Computed values

In the lab, Al3Zr (I4/mmm) shows a volume of 17.26 Å³/atom (diffraction). r²SCAN predicts that L12 Al3Zr (Pm-3m) has a volume of 17 Å³ per atom.

r2SCAN-L gives Zr2InB2 (Cmmm) a volume of 15 Å³ per atom.

r²SCAN gives HgAu4P10 (R3m) a volume of 19 Å³ per atom.

HSE predicts that GaNi2SrSi (P4/nmm) (remark: doubtful: it relaxed to a cell whose proportions differ from the given one's by over 8%) has a volume of 17 Å³ per atom.

r²SCAN gives SnSc2K2O6 (C2/m) a volume of 15 Å³ per atom.

r²SCAN gives BiPd6Ca (P4/mmm) a volume of 17 Å³ per atom.

r²SCAN predicts that Zr5Mg2O12 (P-1) has a volume of 12 Å³ per atom.

r²SCAN gives SnIn3Ba2 (Pmm2) a volume of 36 Å³ per atom.

PET-MAD-S 1.6 (machine-learned potential) predicts that BaSrAg2P2 (P-3m1) has a volume of 25 Å³ per atom.

WC predicts that KRbNaAs (F-43m) has a volume of 33 Å³ per atom.

r2SCAN+D3(BJ) gives TeSe2 (R-3m) a volume of 28 Å³ per atom.

As measured, CdTe (F-43m) has a volume of 34.01 Å³/atom (diffraction). PBEsol+D3 gives CdTe (P42/mnm) a volume of 35 Å³ per atom.

r²SCAN predicts that Au2AgPtSr8 (P2/m) has a volume of 41 Å³ per atom.

GGA-PBEsol gives La2ZnIrO6 (P21/c) (at 5 GPa) a volume of 12 Å³ per atom.

r²SCAN gives AlTi3Zr2 (P-62c) a volume of 19 Å³ per atom.

HSE predicts that InScO3 (R-3) has a volume of 12 Å³ per atom.

r²SCAN gives Pd4RhSr2Sb3 (P-4m2) a volume of 22 Å³ per atom.

Experiment gives IrLu (Pm-3m) a volume of 18.46 Å³/atom (diffraction). HSEsol gives B2 IrLu a volume of 18 Å³ per atom.

SevenNet-0+D3(BJ) (machine-learned potential) predicts that HfAs2O6F2 (P-3m1) has a volume of 15 Å³ per atom.

r2SCAN+rVV10 predicts that HgTlNa2Cl6 (R3) has a volume of 26 Å³ per atom.

As measured, SrCaSi (Pnma) has a volume of 30.63 Å³/atom (diffraction). GGA-PBEsol predicts that SrCaSi (F-43m) has a volume of 33 Å³ per atom.

r2SCAN+U gives CaMg30TiO32 (P4/mmm) a volume of 10 Å³ per atom.

r2SCAN+rVV10 predicts that HfP2S6 (R3) has a volume of 23 Å³ per atom.

r²SCAN predicts that NaTmSe2O8 (P-1) has a volume of 13 Å³ per atom.

r²SCAN gives VLaN3 (P1) a volume of 14 Å³ per atom.

PET-OMAD-S (machine-learned potential) gives GeSi7 (P3m1) a volume of 20 Å³ per atom.

r2SCAN+U gives Cs4Cu5Al3F24 (C2/m) a volume of 14 Å³ per atom.

GGA-PBEsol predicts that CuAlTe2 (Fdd2) has a volume of 27 Å³ per atom.

r²SCAN gives Te2SeO7 (Pmn2_1) a volume of 16 Å³ per atom.

SevenNet-l3i5 (machine-learned potential) predicts that AlFeCr (I4mm) (remark: doubtful: it relaxed to a cell whose proportions differ from the given one's by over 8%) has a volume of 12 Å³ per atom.

r²SCAN gives GaCa3P3 (Pnma) a volume of 23 Å³ per atom.

HSE gives BiPd5 (Cmme) a volume of 16 Å³ per atom.